DFT results

We ran HSE06 hybrid DFT on tetragonal KCsLiVTe4 in I-4, No. 82 and found that its calculated band gap E_g is 1.57 eV.
When tetragonal UCuAs2 in P4/nmm, No. 129 (+1.5% biaxial strain in the (001) plane) is calculated with HSE06 hybrid DFT, the calculated band gap E_g is 0.00 eV.
When orthorhombic Ca4MgCo3S8 in Fmm2, No. 42 is calculated with r2SCAN meta-GGA, the calculated band gap E_g is 0.00 eV.
We ran DFT-LDA on hexagonal BaAuP in P-6m2, No. 187 (+1.5% uniaxial strain along [0001]) and found that its calculated band gap E_g is 0.00 eV.
We ran MN12-SX on trigonal HfZr2S6 in P-31m, No. 162 and found that its calculated band gap E_g is 1.88 eV.
We ran DD-r2SCANH with spin-orbit coupling on monoclinic W3Mo3S20 in Pm, No. 6 and found that its calculated band gap E_g is 1.76 eV.
When orthorhombic strontium tantalum oxynitride in Ima2, No. 46 is calculated with HSE06 hybrid DFT, the calculated band gap E_g is 1.85 eV. Measurements on SrTaO2N (alloy, I4/mcm) find a band gap of 2.2 eV.
When hexagonal ammonium fluorosilicate in P6_3mc, No. 186 is calculated with HSE06 hybrid DFT, the calculated band gap E_g is 9.42 eV.
When TaPtS4 in P2/m is calculated with HSE03, the calculated band gap E_g is 0.00 eV.
We ran WC on tetragonal ScAu4(001) surface in I4/m, No. 87 (8.1 Å film) and found that its calculated band gap E_g is 0.00 eV.
We ran HSE06 hybrid DFT on monoclinic BaTi2(P2O7)2 in C2/c, No. 15 and found that its calculated band gap E_g is 2.97 eV.
When orthorhombic copper germanium sulfide in Cmc2_1, No. 36 is calculated with HSE06 hybrid DFT, the calculated band gap E_g is 1.56 eV. When Cu2GeS3 (Cc) is measured, the band gap is 1.59 eV (exciton photoluminescence).
We ran v2-sregTM on orthorhombic Sr2SnSb2 in Cmc2_1, No. 36 (remark: doubtful: the gap is so narrow that the bands may be crossed or inverted) and found that its calculated band gap E_g is 0.14 eV.
We ran HSE06 hybrid DFT on monoclinic C6H6CaCl2N2O in Pc, No. 7 and found that its calculated band gap E_g is 4.79 eV.
When hexagonal PdInBi in P6_3mc, No. 186 is calculated with HSE06 hybrid DFT, the calculated band gap E_g is 0.00 eV.
When triclinic Lu4Zr3O12 in P-1, No. 2 is calculated with DD-RSH-CAM with spin-orbit coupling, the calculated band gap E_g is 7.11 eV.